InGaAlP3 in No. 44 by GFN1-xTB (tight binding) => lowest optical phonon at the zone centre (negative if imaginary) 66.52 cm⁻¹
VB2 in No. 191, at the lattice parameters of TaB2 by PBEsol => lowest optical phonon at the zone centre (negative if imaginary) 320.3 cm⁻¹
ZrWC2 in No. 187 by PBEsol => lowest optical phonon at the zone centre (negative if imaginary) 166.4 cm⁻¹, resistivity from phonons at 300 K (in the basal plane) 30.62 μΩ cm, resistivity from phonons at 300 K (along c) 15.85 μΩ cm, electron-phonon coupling constant λ 0.293, electrons' mean free path at 300 K 13.20 nm
anatase TiO2 in I41/amd, at 4.5 GPa by PBEsol => lowest optical phonon at the zone centre (negative if imaginary) 149.8 cm⁻¹, mean lattice thermal conductivity at 300 K 10.76 W/(m K), lattice thermal conductivity across the c axis at 300 K 13.01 W/(m K), lattice thermal conductivity along the c axis at 300 K 6.260 W/(m K), mean lattice thermal conductivity at 300 K with a single isotope of each element 10.80 W/(m K) [expt.: TiO2 (I41/amd): thermal conductivity = 13.9 W/(m K) (film, 345 nm, in the basal plane, 295 K, beam-offset time-domain thermoreflectance), thermal conductivity = 4.3 W/(m K) (film, 345 nm, along c, 295 K, time-domain thermoreflectance); TiO2 (anatase, I41/amd): thermal conductivity = 5.7 W/(m K) (300 nm polycrystalline sputtered film, through-thickness, electrical conductivity below 3 S/m, pulsed light heating thermoreflectance)]
Sr2HfSnO6 in No. 87 by PBE => lowest optical phonon at the zone centre (negative if imaginary) -75.99 cm⁻¹, mean electronic relative permittivity 4.237, long-wavelength refractive index (mean over directions) 2.058, birefringence (extraordinary less ordinary index) 0.028
Li3As in No. 194, uniaxial strain ε = +1% along [0001] by PBEsol => lowest optical phonon at the zone centre (negative if imaginary) 80.94 cm⁻¹, mean lattice thermal conductivity at 300 K 3.039 W/(m K), lattice thermal conductivity across the c axis at 300 K 3.102 W/(m K), lattice thermal conductivity along the c axis at 300 K 2.913 W/(m K), mean lattice thermal conductivity at 300 K with a single isotope of each element 3.051 W/(m K)
AgIn in No. 187, uniaxial strain ε = +0.75% along [11-20] by PBE => lowest optical phonon at the zone centre (negative if imaginary) 64.50 cm⁻¹
RuPtAgGa in No. 216, at the lattice parameters of RuPtAgAl by PBEsol => lowest optical phonon at the zone centre (negative if imaginary) 130.5 cm⁻¹, electron-phonon coupling constant λ 0.396, electrons' mean free path at 300 K 4.623 nm